Simulation summary

Crystal & Space group & Case & expt. & Method & Remark & Volume [Å³/atom] \\
\hline
Pd$_{2}$Zn$_{3}$ & P$\bar{3}$m1 & +3% (0001) biaxial strain & - & r2SCAN meta-GGA & - & 17 \\
ZrTi$_{2}$Rh & P4/mmm & - & - & r2SCAN meta-GGA & - & 17 \\
TaAsP & P2/c & - & - & r2SCAN meta-GGA & - & 17 \\
GaSb (gallium(III) antimonide) & - & +1.6% (111) biaxial strain & - & DFT (PBEsol) & - & 29 \\
KEu$_{4}$F$_{10}$ & I4/m & - & - & r2SCAN meta-GGA & - & 16 \\
ThNiSi & I4$_{1}$md & - & - & SevenNet-l3i5 (machine-learned potential) & - & 19 \\
Ba$_{2}$Li$_{6}$In & P$\bar{3}$m1 & - & - & PET-OMat-S (machine-learned potential) & - & 29 \\
BaPd$_{2}$Si & P6$_{3}$/mmc & - & - & DFT (PBEsol) & - & 22 \\
Sc$_{6}$Ga$_{5}$Sb & Cmmm & - & - & r2SCAN meta-GGA & - & 19 \\
NaBC & P6$_{3}$/mmc & - & - & AM05 & - & 10 \\
Au$_{2}$InBi & P4/mmm & uniaxial [100] strain of -2.25% & - & LAK & - & 27 \\
ZnTa2O6 & P42/mnm & - & ZnTa2O6 (Pbcn): volume = 11.32 Å³/atom (diffraction) & HSE06 hybrid DFT & - & 11 \\
YZrGa & P4/nmm & - & - & r2SCAN meta-GGA & - & 24 \\
KNaPH & P3m1 & - & - & r2SCAN+D3(BJ)-ATM & - & 22 \\
Sr2GaTaO6 & P4/mbm & - & Sr2GaTaO6 (I4/m): volume = 12.27 Å³/atom (298 K, diffraction) & HSE06 hybrid DFT & - & 12 \\
Mg$_{4}$Rh$_{5}$Ge & P4/mmm & - & - & r2SCAN meta-GGA & - & 14 \\
Mn$_{3}$YBa$_{2}$O$_{7}$ & Pmmm & - & - & r2SCAN meta-GGA & - & 14 \\
CuMg$_{2}$InS$_{4}$ & I$\bar{4}$2m & - & - & r2SCAN+rVV10 & - & 22 \\
Sr4N2HI & R-3m & - & - & HSE06 hybrid DFT & - & 23 \\
NiSiGe & P4/nmm & 1 + 1 superlattice & - & DFT (PBEsol) & - & 14 \\
RuLaSr$_{2}$O$_{6}$ & R$\bar{3}$ & - & - & r2SCAN meta-GGA & not the ground state & 15 \\
HfNbAl$_{2}$ & P4/mmm & - & - & r2SCAN meta-GGA & - & 18 \\
PdNO$_{2}$Cl$_{6}$ & Cmmm & P = 1.5 GPa & - & rVV10 & - & 20 \\
Te & P63mc & - & Te (P3121): volume = 34.00 Å³/atom (diffraction) & r2SCAN+rVV10 & - & 34 \\